Simulation summary

We ran DFT (r2SCAN) on AgAu3Zn4 (R-3m) and found that its bulk modulus is 126 GPa.
We ran MACE-MPA-0 (machine-learned potential) on TiRu3 (P6_3/mmc) and found that its bulk modulus is 244 GPa.
When LiMgAs (F-43m) is calculated with DFT (r2SCAN), the bulk modulus is 51 GPa.
When PtSnS (Pca21) is calculated with r²SCAN+rVV10, the bulk modulus is 132 GPa.
When BiCuOSe (P4/nmm) is calculated with DFT-PBE, the bulk modulus is 75 GPa. In experiments on it, the bulk modulus is 83 GPa (powder, synchrotron XRD in diamond anvil cell).
When GdFe15InSi15O48 (P1) is calculated with r²SCAN+U, the bulk modulus is 90 GPa.
When MnMo2O8 (P-1) is calculated with r²SCAN+U+rVV10, the bulk modulus is 44 GPa.
We ran DFT (r2SCAN) on Fe2RhSi (F-43m) and found that its bulk modulus is 224 GPa.
When Y2Pd4InSi3 (P-4m2) is calculated with DFT (r2SCAN), the bulk modulus is 131 GPa.
When Cs2Nb3O5Cl7 (C2/c) is calculated with r²SCAN+rVV10, the bulk modulus is 35 GPa.
When Y2MnPdC (P4/mmm) is calculated with DFT (r2SCAN), the bulk modulus is 100 GPa.
We ran r²SCAN+U+rVV10 on CuNiF2 (R-3m) and found that its bulk modulus is 33 GPa.